At the r²SCAN level, Al4PtRhSc2 (Amm2, No. 38) shows a permittivity at 633 nm (ε1) of -2.9 and a permittivity at 633 nm (ε2) of 17. At the HSE06 + spin-orbit coupling level, Zn0.125Cd0.875Te/Hg0.3125Mg0.6875S0.375Te0.625 on Zn0.25Cd0.75Te(001) shows an electron barrier from the first layer into the second of -0.237 eV, a hole barrier from the first layer into the second of 0.480 eV, a theoretical first layer's gap of 1.30 eV and a theoretical second layer's gap of 1.55 eV. At the PBEsol level, LiO6RhSi2 (R3, No. 146) (remark: doubtful) shows a hole mass (harmonic mean over directions) of 3.025 m_e. According to r²SCAN, BiHf2Pt9 (P4/mmm, No. 123) has a field gradient Vzz (Hf) of -1.58 ×10²¹ V/m², a field gradient's asymmetry (Hf) of 0.00, a quadrupole coupling size (Hf) of 129 MHz, a highest NQR line (Hf) of 27.6 MHz, a field gradient Vzz (Bi) of 20.2 ×10²¹ V/m² and a field gradient's asymmetry (Bi) of 0.00. At the r²SCAN level, AgS (Cmcm) shows an absorption of a small sphere in water (400 to 700 nm) of 8.9 μm²/μm³ and an absorption of a small sphere in water (700 to 1350 nm) of 22 μm²/μm³. At the PBEsol level, CGeSi (P3m1, No. 156) (at p = 3 GPa) shows a volume of 13.5 Å³/atom. According to r²SCAN+U, a neutral Mn vacancy in MnNbF6 (Fm-3m) (Mn-rich) has a change of net moment of 5 μB. At the r²SCAN with HSE06 band edges level, a Ga_i center in ordered In0.5Ga0.5N (Pmc21, No. 26) (at the chemical potentials of the host's decomposition phases) (remark: further charges may be stable) shows a formation energy with Fermi level at valence band top (charge +3) of 1.19 eV, a formation energy with Fermi level at valence band top (charge +2) of 2.67 eV, a formation energy with Fermi level at valence band top (charge +1) of 4.21 eV and a formation energy with Fermi level at valence band top (charge 0) of 5.79 eV. At the B3LYP level, Cu8S12Sn3Ta (P1, No. 1) shows a magnetic moment of 0.04 μB/atom. At the r²SCAN+rVV10 level, Al4SnTe7 (Pmn21, No. 31) shows a bulk over shear modulus of 1.62, a longitudinal sound speed of 2.93 km/s, a transverse sound speed of 1.70 km/s, a mean sound speed of 1.89 km/s, a Debye temperature of 174 K and a minimum lattice thermal conductivity of 0.34 W/(m K). At the r²SCAN level, a neutral v_C center in CP2V4 (P-62m, No. 189) (C-rich chemical potentials) shows a formation energy of 1.83 eV. According to r²SCAN, brannerite-type O6V2Zn has an electron Frohlich coupling of 3.47, an electron polaron binding of 223 meV, an electron polaron mass of 6.2 m_e, a hole Frohlich coupling of 2.61, a hole polaron binding of 173 meV and a hole polaron mass of 2.7 m_e. According to r²SCAN with HSE06's shift, amorphous Si27.1Al6.9B2.2O56.2N7.7 (remark: a learned potential made the glass) has a theoretical Tauc gap of 5.89 eV and a refractive index at 633 nm of 1.552. According to HSE06, a Zn_Si center in chalcopyrite MgP2Si (1 in every 16 substituted) has a theoretical widest gap near the Fermi level of 1.577 eV. Experiment gives undoped MgP2Si (chalcopyrite, I-42d) a band gap of 2.34 eV (UV-vis-NIR transmittance). According to r²SCAN with HSE06 band edges, a Zn_i center in 10H-SZn (P63mc, No. 186) (under the most favorable growth conditions for the defect) (remark: further charges may be stable) has a formation energy with Fermi level in mid gap of 2.09 eV. According to r²SCAN, LaNiCu2Al4 (R-3m) has a field gradient Vzz (La) of 1.50 ×10²¹ V/m², a field gradient's asymmetry (La) of 0.00, a quadrupole coupling size (La) of 7.46 MHz, a highest NQR line (La) of 1.60 MHz, a field gradient Vzz (Ni) of -1.09 ×10²¹ V/m² and a field gradient's asymmetry (Ni) of 0.00.